Simulation summary

| formula | symmetry | case | method | computed VBM–CBM gap [eV] | experiment |
|---|---|---|---|---|---|
| rhombohedral Mg₂Pd₃In₂ | R3̄m | - | DFT (r2SCAN) | 0.00 | - |
| monoclinic C₂₆H₂₈N₄O₂ | P2₁/c | 1 GPa | GW (G₀W₀@PBE) | 3.33 | - |
| monoclinic Ga₂Te₂S | Cc | - | hybrid DFT (HSE06) | 2.25 | - |
| orthorhombic Co₃Cu₄ | Imm2 | - | BLYP | 0.00 | - |
| trigonal V₄Mo₃Ir₂ | P3̄m1 | 8 GPa | MS1 | 0.00 | - |
| orthorhombic In₂Al₂P₃Bi | Amm2 | - | vdW-DF3-opt1 | 0.00 | - |
| Ruddlesden-Popper strontium orthotitanate | I4/mmm | - | hybrid DFT (HSE06) | 3.56 | band gap = 3.52 eV (powder, 295 K, diffuse reflectance) |
| 21H-silicon carbide | P3m1 | - | hybrid DFT (HSE06) | 2.49 | SiC (4H polytype, P63mc): band gap = 3.26 eV |
| hexagonal Ti₄Al₃ | P6/mmm | under +3% shear between [11̄00] and [0001] | DFT (PBEsol) | 0.00 | - |
| trigonal MgZnO₂ | P3m1 | start: r²SCAN | GW (G₀W₀@r2SCAN) | 4.28 | MgZnO2 (alloy, P63mc): band gap = 4.5 eV (film) |
| tetragonal YGe₂TaO₈ | I4̄m2 | - | hybrid DFT (HSE06) | 5.36 | - |
| rhombohedral Na₂TlNpBr₆ | R3 | - | hybrid DFT (HSE06) | 3.78 | - |
| orthorhombic TiGe | Cmcm | same cell size and shape as ZrGe | PBEsol+DMFT | 0.00 | - |
| monoclinic In₅Br₃Cl₂ | C2/m | - | hybrid DFT (HSE06) | 1.47 | - |
| cadmium sulfite-II | - | - | hybrid DFT (HSE06) | 4.96 | - |
| monoclinic In₂Al₂N₃As | Pm | biaxial ε∥ = -2%, (001) plane | DFT (PBEsol) | 0.00 | - |
| rhombohedral TlYCo₂Cl₈ | R3̄ | - | hybrid DFT (HSE06) | 4.32 | - |
| orthorhombic CdGaSbTe | Pmn2₁ | - | hybrid DFT (HSE06) | 0.96 | - |
| c-Zr3N4 | I-43d | on the r2SCAN structure | G₀W₀@r2SCAN | 1.48 | band gap = 1.6 eV (cubic Th3P4 type, direct; spectroscopy combined with theory, soft X-ray spectroscopy) |
| monoclinic KH₂Cl₃ | C2/c | - | hybrid DFT (HSE06) | 6.80 | - |
| trigonal La₃Al₂CrO₉ | P3̄m1 | - | hybrid DFT (HSE06) | 3.97 | - |
| monoclinic Tl₃PbCu₂F₉ | C2/m | - | hybrid DFT (HSE06) | 3.73 | - |
| trigonal barium calcium niobate (Ba₃CaNb₂O₉) | P3̄m1 | - | hybrid DFT (HSE06) | 4.30 | - |
| tetragonal Ir₂CuZn | P4mm | +1.5% axial strain along [100] at fixed cross-section | DFT (r2SCAN) | 0.00 | - |